DFT results

## delafossite LaCuO2
DFT (PBEsol) results
remark: without LO-TO splitting
highest optical phonon frequency at Γ: 648 cm^-1
experiment: highest zone-centre phonon 652 cm⁻¹ (3-layer polytype, powder, Raman)

## InBSb2 [P-4m2, No. 115], +2% (001) biaxial strain
DFT (PBE) results
remark: without LO-TO splitting
highest optical phonon frequency at Γ: 457 cm^-1

## TiRu2 [Cmmm, No. 65]
DFT (PBEsol) results
remark: without LO-TO splitting
highest optical phonon frequency at Γ: 249 cm^-1

## K2CuNbSe4 [Fddd]
r2SCAN+rVV10 results
remark: without LO-TO splitting
highest optical phonon frequency at Γ: 328 cm^-1